Computed values

Compound & Symmetry & System & expt. & Method & Remark & Result \\
\hline
V2FeS6 & C2/m, monoclinic & - & - & PET-OMat-S (machine-learned potential) & doubtful: it includes the strain energy of another functional's geometry & enthalpy of formation -0.68 eV/atom \\
PbZrO3(001) (Pbam)/CuAlTe2(001) (I-42d) & - & - & - & r2SCAN+rVV10 & - & shortest nearest-neighbour distance across the interface 2.76 angstrom; interface dipole potential step ΔV -0.335 eV \\
Ag5PS4Cl2 & Amm2 & - & band gap = 2.71 eV (powder, UV-vis-NIR diffuse reflectance) & HSE06 & - & theoretical VBM–CBM gap 2.58 eV \\
Ga2YBO6 & C2/c, monoclinic & hole transport & - & HSE06 + spin-orbit coupling & - & thermopower at 600 K for a doping level of 1e+18 cm⁻³ 776 μV/K; thermopower at 600 K for a doping level of 1e+19 cm⁻³ 578 μV/K; thermopower at 600 K for a doping level of 1e+20 cm⁻³ 382 μV/K; thermopower at 600 K for a doping level of 1e+21 cm⁻³ 197 μV/K \\